DFT results

crystal; symmetry; theory; remark; K_0 [GPa]; lab value
Rb2CuSb; Cmcm; r2SCAN meta-GGA; -; 17; -
Y₃Mg₃Au₂Zn intermetallic; No. 189; r2SCAN meta-GGA; -; 71; -
barium platinum phosphide Ba₂Pt₅P; No. 107; r2SCAN meta-GGA; -; 114; -
CaRhCu4; F-43m; r2SCAN meta-GGA; -; 123; -
zirconium silicide Zr₅Si₃; No. 140; r2SCAN meta-GGA; -; 133; -
scandium iron boride ScFe₄B; No. 191; r2SCAN meta-GGA; -; 162; -
barium niobium oxide BaNb₅O₈; No. 83; r2SCAN meta-GGA; -; 187; -
copper zinc gold oxide CuZnAuO₄; No. 74; r2SCAN meta-GGA; -; 85; -
LaPdSiN; No. 129; r2SCAN meta-GGA; -; 140; -
yttrium tin telluride Y₃SnTe₂; No. 71; r2SCAN+rVV10; -; 63; -
LaAgOSe; No. 129; HSE06 hybrid DFT; -; 71; -
Mn₂FeGa intermetallic; No. 216; DFT (PBEsol); doubtful; 186; -
Sc₁₀Ge₃Sb₃; No. 189; r2SCAN meta-GGA; -; 85; -
CaMn₂O₂(PO₄)₂; No. 70; r2SCAN+U; -; 142; -
Au₃O₂(CO₃)₂; No. 14; r2SCAN meta-GGA; -; 54; -
tetragonal CsPb₂Br₅; -; DFT-LDA; -; 22; bulk modulus 11.5 GPa (tetragonal layered, high-pressure diffraction)